Calculated properties

When In1 Na1 O2 (space group R-3m) is calculated with AM05, the cell volume per atom is 13 Å^3/atom.

When Al4 Cr1 H5 O10 (space group P2<sub>1</sub>/m) is calculated with r2SCAN+rVV10, the cell volume per atom is 8 Å^3/atom.

When Cd1 Cl2 (space group R-3m) (biaxial ε<sub>∥</sub> = +2.4%, (0001) plane) is calculated with PBE+D3(BJ), the cell volume per atom is 25 Å^3/atom. In the lab, unstrained Cd1 Cl2 (R-3m) shows a volume of 24.94 Å³/atom (diffraction).

When Cd1 Se2 Zn1 (space group P-4m2) is calculated with PBE+D3, the cell volume per atom is 26 Å^3/atom.

We ran PBEsol on C2 Hf1 Si1 (space group R3m) (ε_[0001] = +1%, uniaxial) and found that its cell volume per atom is 13 Å^3/atom.

We ran r2SCAN on K2LiIrF6 (space group Fm-3m) and found that its cell volume per atom is 13 Å^3/atom.

We ran r2SCAN on Cu1 F1 H1 O1 (space group P2<sub>1</sub>) and found that its cell volume per atom is 9 Å^3/atom. Measurements on Cu1 F1 H1 O1 (P21/c) find a volume of 9.87 Å³/atom (diffraction).

We ran PBEsol on Nb2 O5 Sr1 (space group I4<sub>1</sub>/amd) and found that its cell volume per atom is 12 Å^3/atom.

We ran optB86b-vdW on Ag1 Au1 Cl4 (space group C2/c) and found that its cell volume per atom is 25 Å^3/atom. Measurements on it find a volume of 24.88 Å³/atom (diffraction).

When Au5 In4 Pt1 (space group P3m1) is calculated with PBE, the cell volume per atom is 21 Å^3/atom.

When Hg1 Se4 Sn1 Tl2 (space group I-42m) is calculated with r2SCAN+rVV10, the cell volume per atom is 28 Å^3/atom.

When PtTe2 (space group P-3m1) is calculated with PBE+D3(BJ), the cell volume per atom is 24 Å^3/atom. Measurements on it find a volume of 24.43 Å³/atom (diffraction).